Calculated properties

| Crystal | Space group | System | Functional | Remark | Result | measured |
|---|---|---|---|---|---|---|
| Pu2BaLiN4 | Cmcm | - | DFT (r2SCAN) | - | EFG Vzz (Li) 0.10 ×10²¹ V/m²; Li-site field-gradient asymmetry parameter 0.17; magnitude of the Li quadrupole coupling constant 0.096 MHz; highest NQR transition frequency for Li 0.048 MHz; EFG Vzz (Ba) 10.4 ×10²¹ V/m²; Ba-site field-gradient asymmetry parameter 0.42 | - |
| AuCuSc4C2 | P-6m2 | - | DFT (r2SCAN) | - | CIELAB lightness L* 77; CIELAB a* (+ red, − green) -1; CIELAB yellow-blue coordinate b* -3; metric chroma C*ab 3 | - |
| Cu6HfSc5 | Cmmm | - | DFT (r2SCAN) | - | unscreened Drude plasma frequency ħω_p 4.27 eV; minimum principal-axis bare plasma energy ħω_p,min 3.80 eV; position of the lowest plasmon resonance 13.20 eV; plasmonic quality factor −ε1/ε2 at 633 nm 0.28; solar absorptance at zero transmittance 42 %; visible transmittance T_vis at a film thickness of 10 nm 49 % | - |
| Ga4Zn3Sr2Si | P-4m2 | +0.8% (001) biaxial strain | DFT (r2SCAN) | doubtful | D(E) averaged from about 0.2 eV below to about 0.2 eV above EF 0.263 states/eV per atom; E_strain 0.631 meV/atom | - |
| rhombohedral germanium(II) selenide | - | - | vdW-DF-cx | - | heat of formation -0.25 eV atom⁻¹ | GeSe (Pnma): formation enthalpy = -50.3 kJ/mol, or -0.261 eV/atom (298.15 K, fluorine combustion calorimetry) |
| Ir3GaB | R-3m | - | BEEF-vdW | - | D(E) averaged from about 0.2 eV below to about 0.2 eV above EF 0.722 states/eV per atom | - |
| Co4La8Ba | I4/m | - | DFT (r2SCAN) | - | atomic volume 31.9 Å^3/atom | - |
| Au5Ca6Ge | Cmmm | - | DFT (r2SCAN) | - | D(EF) 0.48 per eV per atom | - |
| CrInF3 | P-1 | - | r²SCAN+U+rVV10 | - | elastic constant C45 4.9 GPa; elastic constant C46 -4.9 GPa; elastic constant C56 2.5 GPa | - |
| C26H36Cd2N2S6 | P-1 | - | r²SCAN+rVV10 shifted to the HSE06 gap | - | static index of refraction (electronic only) 1.84; high-frequency dielectric constant 3.39; index of refraction n for 589 nm light 1.91; long-wavelength birefringence 0.227; 589 nm birefringence 0.277; νd 15 | - |
| NiCO4 | P2_1 | - | r²SCAN+U | - | Pugh's ductility index (B/G) 2.25; longitudinal wave speed cL 5.85 km/s; shear-wave speed cs 3.09 km/s; vm 3.46 km/s; θD 470 K; minimum phonon thermal conductivity 1.4 W/(m·K) | - |
| hexagonal zinc telluride | P6_3mc | bismuth on the zinc site, 1 in every 18 substituted | hybrid DFT (HSE06) | - | calculated maximum bandgap in the neighbourhood of the Fermi energy 1.476 eV; calculated HOMO-LUMO gap 0.000 eV; net μ_spin per cell 1 μB; maximum local spin moment 0.304 μB | ZnTe (P63mc): band gap = 2.3 eV (nanostructure, micro-photoluminescence of single nanowires at room temperature) |